First-principles data

TiSi₃C₄ (space group P4̄m2) by GFN1-xTB (tight binding) → frequency of the lowest Γ-point optical mode (negative values denote imaginary frequencies) 152.1 cm^-1
NaLaO₂ (space group I4₁/amd), (110) face, 5.1 Å thick film by PBE+D3 → CBM depth below vacuum 1.92 eV
YCoGe₃ (space group I4mm) by r²SCAN → heat of formation -0.47 eV per atom
Tm₂In (space group I4/mcm) by r²SCAN → atomic volume 28.6 Å³/atom [expt.: Tm2In (P63/mmc): volume 26.58 Å³/atom (diffraction)]
Ba₂FeTaO₆ (space group Fm3̄m) by r²SCAN → conduction-band effective mass 3.19 m₀
fluorite CdF₂ (space group Fm3̄m), 12 GPa by GW (G0W0@PBE) → theoretical smallest direct gap 6.509 eV [expt.: CdF2 (Fm-3m) at ambient pressure: smallest direct gap 8.7 eV]
LiBe₂AlF₈ (space group C2/m) by r²SCAN → theoretical minimum direct band gap 8.21 eV
ScNbC₂ (space group R3̄m) by r²SCAN → theoretical band gap E_g 0.00 eV
PtPb₃P₂ (space group P1) by GGA-PBEsol → theoretical band gap E_g 0.00 eV
rock-salt LaN (space group Fm-3m) by AM05 → theoretical band gap E_g 0.00 eV
CoNi3Al4 (space group Im-3m) by GGA-PBEsol → atomic volume 11.6 Å³/atom
BaCaTiO4 (space group I-4) by HSE → theoretical minimum direct band gap 5.95 eV
LiCaCrN3 (space group Cc) by r²SCAN → atomic volume 12.7 Å³/atom
Li₂ZrN₂ (space group P3̄m1) by r2SCAN+rVV10 → heat of formation -1.35 eV per atom
chalcopyrite ZnSiAs2 (space group I-42d) by HSE → net magnetic moment μ 0.00 μ_B/atom
Gd₂LuSi₂H₄ (space group Cmmm) by r²SCAN → density 7.27 g cm⁻³, E_coh 4.18 eV per atom, total density of states (TDOS) at E_F 0.19 per eV per atom
HfZr₃O₈ (space group P4̄2m), (110) biaxial strain, ε = -2% by HSE → theoretical band gap E_g 5.73 eV
ScAl₂N₃ (space group I4̄m2) by r²SCAN → atomic volume 11.7 Å³/atom
body-centered cubic Nb, neutral Nb vacancy, 32-atom cell, chemical potentials of the pure elements by GGA-PBEsol (remark: doubtful) → formation energy E_f 2.71 eV [expt.: Nb (bcc, Im-3m): vacancy formation energy 2.6 eV (positron annihilation)]
BaP3 (space group P21/c) by r2SCAN+rVV10 → atomic volume 25.0 Å³/atom
Fr₃AlCl₆ (space group P2₁/c) by r2SCAN+rVV10 → density 4.40 g cm⁻³, signed distance to the hull of all other phases (positive above) 46 meV atom⁻¹
MgBe2P2 (space group P-3m1) by r²SCAN → density 2.43 g cm⁻³, signed distance to the hull of all other phases (positive above) -81 meV atom⁻¹, E_coh 3.79 eV per atom
YAuGe (space group P6₃mc) by r2SCAN+D3(BJ)-ATM+SOC (remark: doubtful) → average DOS within approximately ±0.2 eV of the Fermi level 0.126 states/eV per atom
Zr2H (space group P-3m1) by r²SCAN → density 6.12 g cm⁻³, signed distance to the hull of all other phases (positive above) 84 meV atom⁻¹, E_coh 4.81 eV per atom, total density of states (TDOS) at E_F 0.71 per eV per atom
rutile GeO₂ (space group P4₂/mnm), 12 GPa by GGA-PBEsol → bulk elastic modulus 291 GPa [expt.: GeO2 (rutile, P42/mnm) at ambient pressure: bulk modulus 257.6 GPa (ultrasonics)]
zinc-blende AlP, +2% uniaxial strain parallel to [111] by RPBE → atomic volume 21.3 Å³/atom
K3LiI4 (space group Pm-3m) by GGA-PBEsol → theoretical band gap E_g 3.41 eV
K₂CdSiS₄ (space group I4̄) by r²SCAN → atomic volume 26.3 Å³/atom
Hg3Tl4Pb3 (space group P63mc) by r²SCAN → density 11.37 g cm⁻³, signed distance to the hull of all other phases (positive above) 51 meV atom⁻¹, E_coh 1.79 eV per atom, total density of states (TDOS) at E_F 0.63 per eV per atom
GaAlO3 (space group R3m) by SevenNet-0 (machine-learned potential) → heat of formation -2.42 eV per atom
Cs₄FeS₅ (space group P1̄) by r2SCAN+rVV10 → density 3.73 g cm⁻³, E_coh 3.43 eV per atom
Rb4Au7Sn2 (space group R-3m) by GGA-PBE → density 7.88 g cm⁻³, signed distance to the hull of all other phases (positive above) -62 meV atom⁻¹, E_coh 2.72 eV per atom, total density of states (TDOS) at E_F 0.29 per eV per atom